According to PBEsol+D3, tetragonal MgF2 (+1% uniaxial strain along [001]) has a mean atomic volume of 11.1 Å³/atom. In the lab, unstrained MgF2 (P42/mnm) shows a volume of 10.88 Å³/atom (diffraction). According to PBEsol, B2 MgLa (Pm-3m) has a mean atomic volume of 29.9 Å³/atom. Experiment gives it a volume of 31.29 Å³/atom (diffraction). According to EAM (force field), B2 CoAl (Pm-3m) (+2% uniaxial strain along [001]) has a mean atomic volume of 11.0 Å³/atom. At the r²SCAN+rVV10 level, SnI3F (R3m) shows a mean atomic volume of 37.7 Å³/atom. At the r2SCAN level, Rb2PtAs2 (#63) shows a mean atomic volume of 30.9 Å³/atom. According to HSE06+D3, UO2(SeO4) (P21/c) has a mean atomic volume of 15.1 Å³/atom. Experiment gives it a volume of 15.43 Å³/atom (diffraction). According to HSE06, AgBiSCl2 (#63) has a mean atomic volume of 24.8 Å³/atom. In experiments on it, the volume is 24.02 Å³/atom (diffraction). According to r2SCAN, K2LiBF6 (#225) has a mean atomic volume of 10.9 Å³/atom. According to r2SCAN, NaCuSe (#194) has a mean atomic volume of 19.8 Å³/atom. As measured, NaCuSe (P4/nmm) has a volume of 19.11 Å³/atom (diffraction). At the PBEsol level, Li2AuAlAs2 (#160) shows a mean atomic volume of 18.2 Å³/atom. At the r2SCAN level, ZrPdSb (Pnma) shows a mean atomic volume of 19.7 Å³/atom. As measured, ZrPdSb (Pnma) has a volume of 19.17 Å³/atom (diffraction). At the r2SCAN level, Ba3AlSb3 (#64) shows a mean atomic volume of 39.2 Å³/atom.